First-principles data

Q: What does r2SCAN give for MgInSbTe (Pmn21)?
A: The shear modulus is 17 GPa and the Young's modulus is 45 GPa.

Q: What does r2SCAN give for Ti2MnB2 (P4/mbm)?
A: The energy of formation is -0.75 eV/atom.

Q: What does HSE06 + spin-orbit coupling give for the AlN/In0.0625Al0.25Ga0.6875N heterojunction (substrate: AlN(0001))?
A: The electron barrier from the first layer into the second is -1.333 eV, the calculated first layer's gap is 5.636 eV and the calculated second layer's gap is 3.553 eV.

Q: What does r2SCAN give for the 121Sb Mössbauer spectrum of Ba2RhCu3Sb4 (No. 115)?
A: The mean isomer shift against InSb is 0.16 mm/s.

Q: What does HSE06 give for a random alloy of ScxIn1−xNbO4 (x = 0.5) (No. 13)?
A: The calculated band gap is 4.99 eV.

Task: estimate the r²SCAN+rVV10 result for Al(001) on SrF2(111) (fluorite structure) (remark: this method failed a lab check: a work of adhesion's change between two substrates).
Answer: work of separation 0.40 J/m², work of adhesion (at most twice the metal's surface energy) 0.40 J/m² and contact angle 132 degrees

Task: estimate the r2SCAN result for SrCaAl4O8 (No. 44).
Answer: density 3.40 g/cm³, energy above competing phases 7 meV/atom and cohesive energy 6.24 eV/atom

Q: What does HSE06 give for the (311) surface of calcium difluoride (CaF2) (No. 225) (11.4 Å thin film)?
A: The calculated band gap is 7.55 eV.
Experimentally, bulk CaF2 (Fm-3m) has a band gap of 12.0 eV.

Task: estimate the r²SCAN+rVV10 result for tetragonal Sr3Ti2O7(001)/hexagonal MoSe2(0001).
Answer: work of separation 0.429 J/m², shortest distance across 3.25 Å and interface dipole -0.532 eV

Task: estimate the LDA result for Ba2HfFeO6 (No. 225).
Answer: calculated band gap 0.00 eV

Q: What does HSE06 give for NaCl-type gallium mononitride (+1.5% isotropic strain within the (110) plane)?
A: The calculated band gap is 1.63 eV.
Measurements on unstrained GaN (wurtzite, P63mc) find a band gap of 3.39 eV (298 K).

Task: estimate the HSE06 result for a random alloy of LuVxNi1−xO3 (x = 0.25) (No. 62).
Answer: calculated band gap 1.11 eV